First-principles data

formula; space group; case; method; result; measured
CsGa4As3Se2; P-4m2; -; r2SCAN+rVV10; "density 5.23 g/cm³; cohesive energy 3.45 eV/atom"; -
cubic double perovskite PMW; -; -; DFT (PBEsol); electron effective mass 0.95 m_e; -
antifluorite dipotassium hexachlororhenate; Fm-3m; -; DFT (r2SCAN); "density 3.30 g/cm³; energy above competing phases -120 meV/atom; cohesive energy 3.47 eV/atom"; density 3.34 g/cm³
CsScHfO4; P-1; gap: HSE06, wavelength: 589, thickness: 500; an independent-particle absorption spectrum (r2SCAN, shifted to HSE06's gap); "calculated height of the onset of absorption above the band gap 0.28 eV; spread of the onset of absorption between polarisations 0.13 eV; absorption coefficient at 589 nm 0.00 per μm; limiting solar efficiency of a film 500 nm thick 0.0 %; refractive index at 589 nm 1.85; birefringence at 589 nm 0.113"; -
LiBeF3; Cc; -; r2SCAN+rVV10; "density 2.10 g/cm³; energy above competing phases 50 meV/atom; cohesive energy 5.00 eV/atom"; -
trigonal RhRu; P-3m1; -; DFT (PBEsol); resistivity at 300 K 8.8 μΩ cm; -
hexagonal BeSrSi; P63/mmc; -; DFT (r2SCAN); "density 3.19 g/cm³; cohesive energy 3.75 eV/atom; states at Fermi level 0.22 per eV per atom"; -
rhombohedral InZnBaP2; R-3m; -; hybrid DFT (HSE06); calculated least direct gap 1.17 eV; -
CsCl-type nickel monoaluminide; -; -; EAM (force field); volume 13.3 Å³/atom; volume 11.96 Å³/atom (diffraction)
hcp Sc; P63/mmc; -; DFT (PBEsol); "elastic constant C13 30.02 GPa; elastic constant C33 106.2 GPa; elastic constant C44 32.50 GPa; Poisson's ratio (Hill average) 0.251; longitudinal speed of sound in a polycrystal 5.721 km/s; transverse speed of sound in a polycrystal 3.300 km/s"; C13 29.4 GPa (single crystal), C33 107 GPa (single crystal), C44 27.7 GPa (295 K, measured values compiled by Hearmon), Poisson's ratio 0.27 (polycrystal, 298 K), longitudinal speed of sound 5.57 km/s, transverse speed of sound 3.07 km/s
B1 sodium bromide; -; ε_[001] = +2%, uniaxial; DFT (PBEsol); "energy relative to the unstrained cell 0.916 meV/atom; uniaxial stress, positive in tension 0.778 GPa"; -
RbH2AsO4; I-42d; -; DFT (r2SCAN); "density 3.35 g/cm³; energy above competing phases 12 meV/atom; cohesive energy 3.91 eV/atom"; density 3.28 g/cm³ (single crystal)
hexagonal Nb6TaC7; P-6m2; -; PET-MAD-S 1.6 (machine-learned potential); "shear modulus (Hill average) 76.48 GPa; Young's modulus (Hill average) 206.3 GPa; elastic constant C11 411.6 GPa; elastic constant C12 138.8 GPa; elastic constant C13 72.09 GPa; elastic constant C33 679.6 GPa"; -
orthorhombic AlHf3N; Cmcm; -; r2SCAN+rVV10, from the optical spectrum; plasma energy of the free electrons 3.98 eV; -
cubic In2YLi; Fm-3m; -; DFT (r2SCAN); "lowest plasma frequency of any direction 5.04 eV; highest plasma frequency of any direction 5.04 eV; root-mean-square Fermi velocity 8.61 10⁵ m/s; resistivity times mean free path 17.6 10⁻¹⁶ Ω m²; resistivity times mean free path, along the best axis 17.6 10⁻¹⁶ Ω m²; resistivity times mean free path, along the worst axis 17.6 10⁻¹⁶ Ω m²"; -
triclinic SiC2F5; P-1; -; r2SCAN+rVV10; formation energy -2.39 eV/atom; -